Simulation summary

C14H13NOS in No. 4 by r2SCAN+rVV10 → absolute value of eQV_zz/h at the nitrogen nucleus 3.38 MHz, highest ν_NQR(N) 2.74 MHz, principal EFG component Vzz at the S site -28.3 ×10²¹ V/m², EFG asymmetry parameter η at the S site 0.68, absolute value of eQV_zz/h at the sulfur nucleus 47.4 MHz, highest ν_NQR(S) 25.5 MHz
γ-lithium metaborate by r²SCAN → mean atoms-in-molecules (AIM) basin volume for Li 2.8 Å^3, mean atoms-in-molecules (AIM) basin volume for B 1.2 Å^3, mean atoms-in-molecules (AIM) basin volume for O 12.2 Å^3
Ag3Rh on a-ZrO2 by r2SCAN with HSE06 band edges (remark: a learned potential made the glass; doubtful) → barrier height ΦBp 3.733 eV
K2CaNiF6 in No. 225 by HSE06 → max abs(m) in Ni atomic spheres 1.76 μ_B
ScHfRhIr in No. 216 by r²SCAN → ε′(633 nm) -2.6, imaginary part of the relative permittivity at 633 nm 9.0
Zr2MnB2 in No. 127 by r²SCAN → Drude plasma energy ħΩ_p 2.37 eV, rms Fermi velocity ⟨v_F²⟩^(1/2) 2.04 ×10⁵ m/s, ρ0λ product 19.3 ×10⁻¹⁶ Ω m², lowest free-carrier plasma energy 2.18 eV, ħω_p (max) 2.71 eV, ρλ along the most favorable axis 16.5 ×10⁻¹⁶ Ω m²
BaSrCaWO6 in No. 2 by r2SCAN shifted to the HSE06 gap → n∞ 2.03, high-frequency dielectric constant ε∞ 4.11, n at 589 nm 2.08, long-wavelength refractive-index anisotropy 0.014, optical birefringence at 589 nm 0.014, Abbe number 28
PrCo2In in No. 51, double counting: fixed, bands: pbesol, kelvin: 600 by PBEsol+DMFT at 600 K with a fixed double counting, paramagnetic (remark: 4f levels left out; 4f moments left out) → DMFT-calculated electronic gap of the paramagnet 0.0 eV, DMFT mass enhancement 1/Z 1.88, linear specific-heat coefficient γ (DMFT, per f.u.) 34.2 mJ/(mol K²), largest long-time local moment (z component, paramagnetic DMFT) 0.68 μ_B, highest DMFT-calculated instantaneous local moment along the quantization axis 1.566 μ_B
Fr5AuBr4 in I4/mmm, (100) surface, 5.2 Å film by HISS → surface ionization potential 4.8 eV
Ti2CuZn3 in No. 25 by r²SCAN → mean atoms-in-molecules (AIM) basin volume for Ti 11.4 Å^3, mean atoms-in-molecules (AIM) basin volume for Cu 15.8 Å^3, mean atoms-in-molecules (AIM) basin volume for Zn 16.2 Å^3
MgTi2N3 in No. 71 by r²SCAN → shear modulus of elasticity 196 GPa, Young's modulus of elasticity 466 GPa
LiCaSi2 in No. 62 by r²SCAN → atomic volume 20 Å3/atom [expt.: volume = 20.26 Å³/atom (diffraction)]
SrCu2GeP in No. 107 by r²SCAN → width of the hyperbolic region 0.27 eV, mean interband ε″ (800–2500 nm) 8.4
film of Fm-3m Fe3Al(100) on Fm-3m CoO(100) by r2SCAN+rVV10 with HSE06 band edges (remark: this method failed a lab check: a barrier's change between two metals on one substrate) → barrier height ΦBn 2.05 eV, barrier height ΦBp 1.57 eV
CsCaTiF6 in No. 12 by r2SCAN+U → effective valence band density of states (300 K) 1.2e+21 cm^-3, ΔE to next VB (same spin) 0.01 eV
ZrMnFeP2 in No. 119 by r²SCAN → Im ε_inter at ħω = 3 eV 14, Im ε_inter at ħω = 5 eV 12